Calculated properties

| compound | symmetry | case | method | remark | result | expt. |
|---|---|---|---|---|---|---|
| Br1 Cd1 N1 O3 | P21, monoclinic | - | r2SCAN+rVV10 | - | atomic volume 16 Å3/atom | - |
| CsW3O9 | P6/mmm | - | DFT (r2SCAN) | - | root mean square Fermi velocity 8.00 10⁵ m/s | - |
| N6 Nb2 Ta1 V3 | Amm2, orthorhombic | - | DFT (r2SCAN) | - | atomic volume 10 Å3/atom | - |
| Cu2 S4 Ti1 Zn1 | P-42m, tetragonal | - | hybrid DFT (HSE06) | - | computed smallest direct band-gap energy E_g,dir 2.34 eV | - |
| rock-salt CsF | Fm-3m | - | evGW0 from PBE | - | lowest direct quasiparticle bandgap at the evGW₀ level 9.89 eV | - |
| SrZn5 | P6/mmm | - | optB88-vdW | - | atomic volume 18 Å3/atom | SrZn5 (Pnma): volume = 19.59 Å³/atom (diffraction) |
| Ge with 25% Si, doped with 10^19.45 cm⁻³ In, grown at 425 °C | - | - | r2SCAN | an upper limit | decimal logarithm of the compensation charge density in cm⁻³ 12 | - |
| F7 Li1 Na6 | R-3, rhombohedral | - | DFT-PBE | - | heat of formation -2.7 eV atom⁻¹ | - |
| NaAgMnI4 | I-4 | - | DFT (r2SCAN) | - | density 4.10 g/cm3; signed distance to the hull of all other phases (positive above) 31 meV atom⁻¹; cohesive energy per atom 2.58 eV atom⁻¹ | - |
| Bi1 I1 O6 | P312, trigonal | - | hybrid DFT (HSE06) | - | computed smallest direct band-gap energy E_g,dir 2.84 eV | - |
| Cd1 O2 Zn1 | P-4m2, tetragonal | - | DFT-PBEsol | - | polycrystalline shear modulus in the Voigt-Reuss-Hill approximation 23.95 GPa; E_Hill 67.46 GPa; c11 169.9 GPa; c12 79.80 GPa; c13 116.1 GPa; c33 145.8 GPa | - |
| Ba1 I4 Li2 | P4/nbm, tetragonal | - | r2SCAN+rVV10 | - | bulk modulus B 18 GPa; shear modulus 8 GPa; elastic modulus (E) 20 GPa | - |
| hole carrier in the corundum phase of Al2O3 with applied lattice strains of +1% and −2% | - | - | HSE with exact exchange tuned to Koopmans' condition for each design | - | energy lowering from the delocalized to the self-trapped state 0.645 eV; optical depth of the localised level 2.48 eV; residual energy after hole removal 0.000 eV | - |
| C2 Ca1 O6 Zn1 | P-4, tetragonal | - | hybrid DFT (HSE06) | - | atomic volume 14 Å3/atom | - |
| Cu2 Sc1 | I4/mmm, tetragonal | - | r2SCAN+rVV10, from the optical spectrum | - | ω_p,intra 4.71 eV | - |
| Ni1 P4 Si3 | I-42m, tetragonal | - | DFT-PBEsol | - | wavenumber of the lowest-lying optical phonon at the Brillouin zone centre (negative if imaginary) 129.6 cm-1; orientation-averaged phonon thermal conductivity at 300 K 35.95 W m-1 K-1; lattice thermal conductivity perpendicular to the c axis at 300 K 37.05 W m-1 K-1; c-axis phonon thermal conductivity κ_ph at T = 300 K 33.73 W m-1 K-1; lattice thermal conductivity (κ_xx + κ_yy + κ_zz)/3 at 300 K with one isotope per element 37.18 W m-1 K-1 | thermal conductivity = 10 W/(m K) (polycrystal, 300 K, PPMS thermal transport option) |
| Ge1 H3 K1 | Cm, monoclinic | - | hybrid DFT (HSE06) | - | computed energy band gap 3.3 eV | - |
| O6 Te1 U1 | R-3, rhombohedral | (01-12) slab | DD-RSH-CAM, with the vacuum from r2SCAN+rVV10 | - | surface ionization energy (IE) calculated with the DD-RSH-CAM hybrid functional 10.67 eV; E_vac − E_CBM (DD-RSH-CAM) 6.13 eV | - |
| GdYH4 | P4/mmm | - | DFT (r2SCAN) | - | density 5.76 g/cm3; signed distance to the hull of all other phases (positive above) 1 meV atom⁻¹; cohesive energy per atom 3.68 eV atom⁻¹; DOS at the Fermi level 0.23 per eV per atom | - |
| Al2 In1 N4 Sc1 | R3m, rhombohedral | - | PET-MAD-S 1.6 (machine-learned potential) | - | bulk elastic modulus 229 GPa | - |
| Fe(OH)2 | P-3m1 | - | DFT (r2SCAN) | - | atomic volume 8 Å3/atom | Fe(OH)2 (Cmcm): volume = 7.45 Å³/atom (diffraction) |
| Pb2CuIn3S7 | Cm | - | DFT (r2SCAN) | - | heat of formation -0.7 eV atom⁻¹ | - |
| Ba1 Ir4 K1 Sb4 | Cmmm, orthorhombic | - | DFT (r2SCAN) | - | intrinsic resistivity at 300 K 63 micro-ohm cm | - |
| LuYRh4 | F-43m | - | r2SCAN+rVV10 | - | heat of formation -0.8 eV atom⁻¹ | - |
| Br2 F1 Ru1 | Immm, orthorhombic | - | r2SCAN+rVV10 | - | lowest plasma energy ħω_p over all polarisations 0.43 eV; solar absorptivity of a planar surface 77 %; −Re(ε)/Im(ε) at a wavelength of 1550 nm 0.00; reflectivity R(λ = 1550 nm) 38 %; polarization contrast in reflectance at 1550 nm 66 points | - |
| Li1 O2 Ta1 | P63/mmc, hexagonal | - | DFT-PBE | - | magnetization M 0.0 Bohr magnetons per atom | - |
| antifluorite Li2Se | Fm-3m | - | PET-OMAD-S (machine-learned potential) | - | atomic volume 18 Å3/atom | volume = 18.05 Å³/atom (diffraction) |
| Lu1 Mg3 Rb1 Se5 | P63mc, hexagonal | - | DFT (r2SCAN) | - | density 4.36 g/cm3; signed distance to the hull of all other phases (positive above) 24 meV atom⁻¹; cohesive energy per atom 3.93 eV atom⁻¹ | - |
| antifluorite Li2S | - | under 1.5 GPa pressure | DFT-PBEsol | without LO-TO splitting | ω_max(Γ) 400 cm-1 | Li2S (Fm-3m) at ambient pressure: highest zone-centre phonon = 373 cm⁻¹ (powder, Raman spectroscopy) |
| Cs1 F4 Sc1 | P4/mbm, tetragonal | - | r2SCAN+rVV10 | - | magnetization M 0.0 Bohr magnetons per atom | - |
| Ba2 I1 P1 | R-3m, rhombohedral | - | DFT-PBEsol | doubtful | static ε_r 14 | - |
| Fe2 O3 | C2/m, monoclinic | - | r2SCAN+U | - | largest local moment 3.91 Bohr magnetons; saturation magnetisation μ_0M_s 0.00 T; energy of the lowest non-ferromagnetic order relative to the ferromagnetic state -255 meV per magnetic atom | Fe2 O3 (α, corundum, R-3c): ordered moment = 5 μB (for Fe); Fe2 O3 (γ (maghemite)): saturation magnetisation = 0.52 T (saturation) |